Formula  Space group  Case  Method  Result  experiment
B2LuRu3  P6/mmm  -  r²SCAN  ω_p 4.50 eV; rms electron group velocity at E_F 4.15 ×10⁵ m/s; ρλ 11.3 ×10⁻¹⁶ Ω m²; minimum unscreened plasma frequency 3.83 eV; largest principal value of ω_p 5.60 eV; resistivity–mean free path product along the best axis 8.49 ×10⁻¹⁶ Ω m²  -
MnRbSe2Tl  C2/m  -  r²SCAN+rVV10  magnitude of the Mn spin magnetic moment with spin-orbit coupling 4.17 μB  -
Rh4RuV3  Amm2  -  r²SCAN  C44 98.7 GPa; C55 76.4 GPa; C66 107 GPa  -
IrGa  P63/mmc  -  GGA-PBEsol  average volume per atom 16 Å³/atom  IrGa (Pm-3m): volume 13.55 Å³/atom (diffraction)
BiLaO4  C2/c  antisite Bi on the La sublattice  r²SCAN with HSE06 band edges  number of unpaired electrons (q = +2) 0.00; number of unpaired electrons (q = +1) 1; number of unpaired electrons (q = 0) 0.00  -
TiSe2/monolayer Sb2Te3  -  -  r²SCAN+rVV10  unrelaxed W_sep 0.273 J/m2; sheet-to-surface distance 3.40 angstrom; work function Φ of the contact 5.52 eV; E_vac(with sheet) − E_vac(without sheet) -0.547 eV  -
B8O  Cm  -  r²SCAN with spin–orbit coupling  spin splitting of the valence band 0.00 meV; conduction-band spin splitting 0.00 meV  -
B4Co3Ni  Pm  -  r²SCAN  C46 7.3 GPa  -
RhSr4  Cmce  -  r²SCAN+rVV10  volume-normalised absorption cross-section of a small spherical particle in water over 400–700 nm 44 μm²/μm³; volume-normalised absorption cross-section of a small spherical particle in water over 700–1350 nm 9.0 μm²/μm³  -
Fe2Mg3O5  P-1  -  r²SCAN+U  C45 -4.2 GPa; C46 2.2 GPa; C56 -8.3 GPa  -
wurtzite-derived zinc antimony nitride  -  -  r²SCAN  m_e* 0.09 mₑ  -
Nb3O9Sc  C2/c  -  HSE  calculated lowest direct bandgap 5.20 eV  -